La2PtZn4Ga3 (space group P-4m2) by r2SCAN -> bare Drude plasma energy 4.31 eV, smallest principal Drude plasma energy ħω_p 4.18 eV, lowest volume plasmon energy E_p 12.96 eV, plasmonic quality factor −ε_1/ε_2 at 633 nm 0.15, solar absorptivity of the opaque material 38 %, light transmittance τ_v of a 10 nm layer 23 %
Sc6IrAl5 (space group Cmmm, No. 65) by r2SCAN -> D(E_F) with spin-orbit interaction 0.31 per eV per atom, cohesive energy with SOC 4.61 eV per atom
La3BiO2 (space group I4/mmm, No. 139) by r2SCAN+rVV10 -> density 7.70 g/cm3, decomposition energy (negative if stable) 89 meV/atom, crystal binding energy relative to isolated atoms 5.95 eV per atom, Fermi-level density of states 0.63 per eV per atom
MnAlO(PO4) (space group P2_1/c, No. 14) by HSE06 -> calculated E_gap 4.8 eV
TiNbCN (space group Pmma, No. 51) by PET-OMat-S (machine-learned potential) -> Hill shear modulus 121.2 GPa, VRH Young's modulus 314.7 GPa, Poisson's ratio (Voigt–Reuss–Hill average) 0.298, isotropic aggregate V_P 8.026 km s⁻¹, speed of sound (shear waves, polycrystal) 4.304 km s⁻¹, θ_D from elastic constants 651.8 K; vs expt.: TiNbCN (alloy, Fm-3m): Young's modulus 460 GPa (sound velocity), Poisson's ratio 0.22 (sound velocity)
fct FePt by r2SCAN+rVV10 -> site-resolved spin magnetic moment of Fe 3.27 μ_B, site-resolved spin magnetic moment of Pt 0.40 μ_B; vs expt.: ordered moment 2.8 μB (for Fe, by neutron diffraction, on a bulk sample)
LiI (space group Fm-3m, No. 225) by r2SCAN+D4 -> lattice parameter a 5.985 Å; vs expt.: a = 6 Å (rock salt, X-ray diffraction)
Hf3Zr3CoGa2 (space group P-62m, No. 189) by r2SCAN -> number of electrons in occupied 5d states per Hf atom 3.0, DOS-weighted average of E − E_F over occupied Hf 5d states -1.71 eV, number of electrons in occupied 4d states per Zr atom 3.1, DOS-weighted average of E − E_F over occupied Zr 4d states -1.43 eV, number of electrons in occupied 3d states per Co atom 7.9, DOS-weighted average of E − E_F over occupied Co 3d states -2.12 eV